First-principles data

According to HSE, bismuth replacing silicon in Hf3SiO8 (P-43m) (1 of 4 replaced) has a theoretical widest gap near the Fermi level of 2.356 eV, a theoretical gap between filled and empty levels of 1.246 eV, a net spin moment of the cell of 1 μB and a largest spin moment on one atom of 0.180 μB.
According to HSE, sulfur replacing oxygen (site 3 of 4) in TiSi3O8 (P3) (1 of 24 replaced) has a theoretical widest gap near the Fermi level of 4.524 eV and a theoretical gap between filled and empty levels of 4.524 eV.
At the HISS+SOC level, a neutral As-on-Sb antisite (site 5 of 6) in Ga2Al2AsSb3 (Cm) (48-atom cell) shows a theoretical widest gap near the Fermi level of 0.207 eV and a theoretical gap between filled and empty levels of 0.207 eV.
At the HSE level, a neutral cadmium vacancy (site 3 of 3) in Cd3Se2Te (Fdd2) (24-atom supercell) (remark: doubtful: the moment doesn't fit the electron count, so bands are partly filled on this k-mesh) shows a theoretical widest gap near the Fermi level of 1.044 eV, a theoretical gap between filled and empty levels of 0.000 eV, a net spin moment of the cell of 1 μB and a largest spin moment on one atom of 0.316 μB.
According to HSE06+D3(BJ), CdSnO2 (Pmm2) has a theoretical widest gap near the Fermi level of 1.173 eV.
At the vdW-DF-cx level, a neutral native oxygen interstitial in CsBiNb2O7 (Pmc2_1) (44-atom supercell) shows a theoretical widest gap near the Fermi level of 2.109 eV and a theoretical gap between filled and empty levels of 2.109 eV.
At the r²SCAN0 level, nitrogen replacing oxygen in Li2CuO2 (lithium cuprate) (C2/m) (1 of 12 replaced) (remark: doubtful) shows a theoretical widest gap near the Fermi level of 2.248 eV.
At the r²SCAN0 level, titanium replacing tin in Sr2SnO4 (strontium orthostannate) (P4_2/ncm) (1 of 4 replaced) shows a theoretical widest gap near the Fermi level of 6.092 eV and a theoretical gap between filled and empty levels of 6.092 eV. Experimentally, undoped Sr2SnO4 (Cmce) has an optical gap of 4.6 eV (roughly, at an unstated temperature, by optical absorption).